First-principles data

crystal, space group, system, theory, volume [Å³/atom], experiment
C8H6CrO3, "P21/c, #14", -, r2SCAN+rVV10, 10.5, -
InGa4AlN6, "P3, #143", under uniaxial strain of -1% in the [0001] direction, GFN1-xTB (tight binding), 13.4, -
Mn5Ni8Sn3, "Pm-3m, #221", -, r²SCAN, 13.4, -
YPdGa2, "R-3m, #166", -, vdW-DF3-opt1, 18.8, -
Ge2SiF8, "C2/m, #12", -, r2SCAN+rVV10, 13.4, -
CrNiSi, "P-62m, #189", -, r²SCAN, 12.2, -
PtAuBi6, R-3, -, r2SCAN+rVV10, 28.1, -
Mn5B2, "C2/c, #15", -, GGA-PBEsol, 9.1, -
Rb2CuAuC4, "P4/mmm, #123", periodic 3/3 multilayer, GGA-PBEsol, 25.1, -
SrSbBiO6, P312, -1.5% uniaxial strain along [11-20], r²SCAN, 15.2, -
HfV2O4, "I41/amd, #141", -, r2SCAN+D3(BJ), 10.2, -
C12H12Br4CuN2, "P-1, #2", under 4 GPa, HSE06+D3(BJ), 10.2, "C12H12Br4CuN2 (P-1) at ambient pressure: volume = 12.62 Å³/atom (120 K, diffraction)"
Cu2HgSiTe3Se, "Cm, #8", -, r²SCAN, 26.6, -
CaCdZnSi2, "I-4m2, #119", -, mBEEF, 20.0, -
LaZn2Ge2, "I4/mmm, #139", -, r²SCAN, 20.0, -
CdPu2O8, "C2/m, #12", -, r²SCAN, 14.9, -